Simulation summary

## D022 Al<sub>3</sub>V (I4/mmm), +1% biaxial strain in the (001) plane
DFT (r2SCAN) results
remark: doubtful
density of electronic states g(E) within roughly 0.2 eV on either side of the Fermi level: 0.162 states/eV per atom

## GaNbO4 (I41md)
DFT (r2SCAN) results
net magnetization: 0.00 μ_B/atom

## Tl4SiS4 (P-421c)
DFT-PBE results
net magnetization: 0.00 μ_B/atom

## Au<sub>9</sub>Na<sub>11</sub> (R-3m)
DFT (r2SCAN) results
net magnetization: 0.00 μ_B/atom

## IrSbAs (P21/c), temperature: 300
Boltzmann equation in PET-MAD, on a structure that the potential relaxed and DFT didn't results
orientationally averaged κ<sub>ph</sub> at T = 300 K from the BTE with MLIP force constants: 17.90 W/(m K)
κ<sub>L</sub> along the highest-κ<sub>L</sub> direction (BTE, MLIP, 300 K): 19.29 W/(m K)
lattice thermal conductivity along the least conductive direction at 300 K (BTE, machine-learned potential): 16.19 W/(m K)
lattice thermal conductivity anisotropy ratio κ<sub>max</sub>/κ<sub>min</sub> at 300 K (BTE, machine-learned potential): 1.19
mean lattice contribution to the thermal conductivity at 300 K with all elements monoisotopic (Boltzmann equation, machine-learnt potential): 18.03 W/(m K)
mean relative phonon linewidth at 300 K (BTE, machine-learning potential): 0.3 %

## Al<sub>15</sub>Ta<sub>2</sub>Ti<sub>3</sub> (I4/mmm)
DFT-PBE results
bulk elastic modulus: 116 GPa

## GaEuHF<sub>4</sub> (P4/nmm)
r2SCAN+U, with Eu²⁺ and U = 5 eV results
lowest-lying empty 4f level position calculated with r2SCAN + Hubbard U: 14.2 eV
energy position of the topmost occupied 4f state from r²SCAN+U: 3.2 eV

## BaCu3O4 (Cmmm)
DFT (r2SCAN) results
density ρ: 5.45 g/cc
ΔE vs. competing phases: 11 meV per atom
atomisation energy per atom: 4.44 eV/atom

## Al<sub>6</sub>WTi (P4/mmm)
DFT (r2SCAN) results
lowest zone-center optical phonon frequency (negative if imaginary): 137.0 1/cm

## rock-salt HfN (Fm-3m), -2.4% biaxial strain in the (110) plane
DFT-PBEsol results
density ρ: 14.44 g/cc
mean nearest-neighbour distance: 2.197 angstrom
min. Hf–1NN distance: 2.197 angstrom
largest Hf–ligand distance in the first coordination shell: 2.245 angstrom
out-of-plane strain ε<sub>⊥</sub> for the (110) orientation: 1.871 %
experimental value: unstrained HfN (Fm-3m): density 14 g/cm³ (theoretical density)

## SrO (P6<sub>3</sub>/mmc)
hybrid DFT (HSE06) results
calculated direct band gap: 4.57 eV
experimental value: SrO (NaCl type, Fm-3m): smallest direct gap 5.79 eV (single crystal, 2 K, direct gap at X point)

## FeTiAs (I4/mmm), double counting: fixed, kelvin: 600
PBEsol+DMFT at 600 K with a fixed double counting, paramagnetic results
gap in the paramagnetic DMFT spectral function: 0.0 eV
maximum persistent local magnetic moment along one axis in the paramagnetic state (DMFT): 1.8 Bohr magnetons
largest equal-time local moment along one axis in DMFT: 2.27 Bohr magnetons

## ScP<sub>3</sub> (Im-3)
DFT (r2SCAN) results
density ρ: 2.65 g/cc
ΔE vs. competing phases: 289 meV per atom
atomisation energy per atom: 4.10 eV/atom
Fermi-level density of states: 0.49 per eV per atom

## HfWSi (P-62m)
DFT (r2SCAN) results
density ρ: 13.19 g/cc
ΔE vs. competing phases: 118 meV per atom
atomisation energy per atom: 6.87 eV/atom
Fermi-level density of states: 0.99 per eV per atom

## KRbTeSe<sub>2</sub> (Cm)
DFT (r2SCAN) results
net magnetization: 0.00 μ_B/atom

## Sr<sub>6</sub>Na<sub>20</sub>P<sub>3</sub> (P-3)
DFT (r2SCAN) results
V/N: 39.6 Å³ per atom

## AlHfB<sub>4</sub> (Pmmm)
DFT-PBEsol results
density ρ: 7.564 g/cc
mean nearest-neighbour distance: 1.973 angstrom
Hf–neighbour distance averaged over the 12 closest atoms: 2.451 angstrom
Al–neighbour distance averaged over the 12 closest atoms: 2.428 angstrom

## ZnNaP (P4/nmm)
hybrid DFT (HSE06) results
calculated direct band gap: 1.73 eV
density ρ: 3.50 g/cc
ΔE vs. competing phases: -83 meV per atom

## rutile VO<sub>2</sub> (P4<sub>2</sub>/mnm)
DFT-PBEsol results
V/N: 9.6 Å³ per atom
experimental value: volume 9.77 Å³/atom (diffraction)

## Bi<sub>3</sub>PdRh<sub>2</sub>Dy<sub>3</sub> (P-62m)
a learned potential, quasi-harmonic to first order, on a structure that the potential relaxed and DFT didn't results
average linear thermal expansion coefficient at 300 K (machine-learning potential): 13.5 ×10⁻⁶ K⁻¹
mean Grüneisen constant at 300 K using a machine-learned force field: 2.17
constant-volume temperature derivative of pressure at 300 K from a machine-learned force field: 3.97 MPa/K
linear thermal expansion coefficient along the a axis at 300 K from a machine-learning potential: 18.2 ×10⁻⁶ K⁻¹
b-axis CTE at 300 K (ML potential): 18.2 ×10⁻⁶ K⁻¹
coefficient of linear thermal expansion parallel to c at 300 K (machine learning force field): 4.2 ×10⁻⁶ K⁻¹

## WNbS<sub>2</sub>Se<sub>2</sub> (Cm), 2D form, 3 layers
PBE+D3(BJ) results
cleaving energy: 0.69 J/m²

## AlRhCuNb (P4mm)
DFT-PBEsol results
ρ(300 K): 27.3 micro-ohm cm

## MgRb<sub>2</sub>Ge<sub>4</sub> (F-43m)
hybrid DFT (HSE06) results
calculated direct band gap: 1.61 eV

## TiPd (P4/mmm), (110) surface
r2SCAN+rVV10 results
surface energy per unit area: 2.20 J/m²